First-principles data

Q: What does HSE06@PBE give for tetragonal GeO₂?
A: The calculated electronic band gap is 3.42 eV.
In the lab, it shows a band gap of 4.6 eV (rutile).

Q: What does PBE give for cubic K₂NbWO₆ in No. 225?
A: The heat of formation is -2.33 eV per atom.

Q: What does GW (G0W0 from PBE) give for trigonal BeZnS₂ in No. 156 (+2% uniaxial strain along [0001])?
A: The calculated electronic band gap is 4.26 eV.

Q: What does PBEsol give for In3GaP4 in Pmmm (at 1.5 GPa)?
A: The calculated electronic band gap is 0.00 eV.
When In0.75Ga0.25P (P63mc) is measured, the band gap is 1.6 eV (nanostructure, 10 K, photoluminescence assigned to band-to-band emission).

Q: What does HSE06 give for Cs2RbYF6 in Fm-3m?
A: The electronic dielectric constant is 2.04, the frequency of the lowest Γ-point optical mode is -71 cm⁻¹ and the ω_max(Γ) with LO–TO splitting is 482 cm⁻¹.

Q: What does r2SCAN give for orthorhombic SrPtRh₂O₆ in No. 65?
A: The magnetic moment per atom is 0.15 μ_B/atom.

Q: What does PBEsol give for cubic Sr₃Ca in No. 221?
A: The magnetic moment per atom is 0.00 μ_B/atom.

Task: estimate the r2SCAN result for rhombohedral Ba₂Sr₂Hg₃O₇ in No. 166.
Answer: atomic volume 21.4 Å3/atom

Q: What does G0W0 with spin-orbit coupling give for wurtzite MgTe?
A: The calculated electronic band gap is 3.88 eV.
Experimentally, it has a band gap of 3.49 eV (β, wurtzite, direct).

Task: estimate the r2SCAN result for tetragonal YB₃C in No. 127.
Answer: heat of formation -0.40 eV per atom

Q: What does PBEsol give for Ca3NSb in Pm-3m (+2.4% uniaxial strain along [001])?
A: The density ρ is 3.780 g cm⁻³, the mean distance to the closest neighbouring atom is 2.603 Å, the shortest N nearest-neighbour distance is 2.392 Å, the longest center-to-vertex distance in the N coordination polyhedron is 2.458 Å and the mean ε_trans is -0.373 %.

Task: estimate the PET-OMAD-S (machine-learned potential) result for fergusonite LaNbO₄ in No. 15 (at 8 GPa) (remark: without LO-TO splitting).
Answer: maximum zone-center phonon frequency (no LO-TO splitting) 780 cm⁻¹
As measured, LaNbO4 (monoclinic fergusonite, C2/c) at ambient pressure has a highest zone-centre phonon of 803.4 cm⁻¹ (powder, 300 K, Raman spectroscopy).